Within r2SCAN meta-GGA, Sc₆MgS₈ (Fm3̄m) is found to have a formation energy of -2.12 eV per atom.
Within revPBE+D3, beta-AlLi is found to have a formation energy of -0.21 eV per atom. Experiment gives it a formation enthalpy of -48.1 kJ/mol (298 K).
Within r2SCAN meta-GGA, RuIrMo₆Nb₈ (Fmmm) is found to have a formation energy of -0.25 eV per atom.
Within r2SCAN meta-GGA, MgMnCu4Al2 (P4/mmm) is found to have a formation energy of -0.20 eV per atom.
AlCsTe₂ (I4/mcm) was studied in r2SCAN+rVV10, where its formation energy equals -0.98 eV per atom.
Within HSE06 hybrid DFT, Cd₂Mg₃Sr (P6/mmm) (remark: doubtful: it includes the strain energy of another functional's geometry) is found to have a formation energy of -0.19 eV per atom.
In₄WMoNa₂F₁₂ (I4/mmm) was studied in N12 (remark: doubtful: it includes the strain energy of another functional's geometry), where its formation energy equals -1.91 eV per atom.
Within r2SCAN meta-GGA, ZnPd₃Sr₂Ge₄ (P4̄m2) is found to have a formation energy of -0.64 eV per atom.
Within r2SCAN meta-GGA, Al₇Nb₂Ta₄ (R3m) is found to have a formation energy of -0.34 eV per atom.
Within r2SCAN meta-GGA, C₂H₉N₅S₇ (P1̄) (remark: doubtful: it includes the strain energy of another functional's geometry) is found to have a formation energy of 0.12 eV per atom.
Within r2SCAN+rVV10, NiCo₃Fe (P2₁/m) (remark: doubtful: it includes the strain energy of another functional's geometry) is found to have a formation energy of -0.03 eV per atom.
Within r2SCAN meta-GGA, NbTiAs (Pnma) is found to have a formation energy of -0.81 eV per atom.
Within r2SCAN meta-GGA, CuCo₂Zr₃ (P4/mmm) is found to have a formation energy of -0.16 eV per atom.
AlFeNa₂Si₄O₁₂ (C2) was studied in r2SCAN+U, where its formation energy equals -2.88 eV per atom.
Within SevenNet-0 (machine-learned potential), Co₄SiGe (Pmn2₁) is found to have a formation energy of -0.32 eV per atom.
Within r2SCAN+rVV10, Al₅Sb₃Te₃ (Cm) is found to have a formation energy of -0.35 eV per atom.
Within r2SCAN+rVV10, AgNa₂KBr₄ (Cmcm) is found to have a formation energy of -1.47 eV per atom.
Within r2SCAN meta-GGA, GaCuMgLa (F4̄3m) is found to have a formation energy of -0.33 eV per atom.
Within HSE06 hybrid DFT, HfPt2Ag (I4/mmm) is found to have a formation energy of -0.89 eV per atom.
Within BEEF-vdW, with its ensemble's spread, trigonal SbI₃ is found to have a formation energy of -0.36 eV per atom. As measured, it has a formation enthalpy of -100.4 kJ/mol (298 K).
GaInCu₂S₄ (I4̄) was studied in r2SCAN meta-GGA, where its formation energy equals -0.67 eV per atom.
TiAlBiPbO₆ (R3m) was studied in r2SCAN meta-GGA, where its formation energy equals -2.39 eV per atom.
Within r2SCAN meta-GGA, Pd₃PtAs (C2/m) is found to have a formation energy of -0.29 eV per atom.
marokite (Mn₂CaO₄) was studied in r2SCAN+U, where its formation energy equals -2.47 eV per atom.
Pt₃Bi₃O₁₁ (Pn3̄) was studied in r2SCAN meta-GGA, where its formation energy equals -0.99 eV per atom.
Within PET-OMat (a learned potential that was trained on PBE), at its own relaxed structure and not DFT's, CsCl-type AlSc is found to have a formation energy of -0.45 eV per atom.
Nb₂TaN₅ (Cmc2₁) was studied in r2SCANh, where its formation energy equals -1.15 eV per atom.
Within r2SCAN+rVV10, Li₂Fr₂P₂S₆ (C2/m) is found to have a formation energy of -1.04 eV per atom.
Sr3Mn2VO9 (P2/c) was studied in r2SCAN+U, where its formation energy equals -2.69 eV per atom.
Fe4(PO4)3 (Cc) was studied in r2SCAN+U, where its formation energy equals -2.16 eV per atom.
MgHg4STe4 (I-4m2) was studied in BLYP (remark: doubtful: it includes the strain energy of another functional's geometry), where its formation energy equals -0.17 eV per atom.
Within r2SCAN meta-GGA, CsPd(SO4)2 (P-1) is found to have a formation energy of -1.35 eV per atom.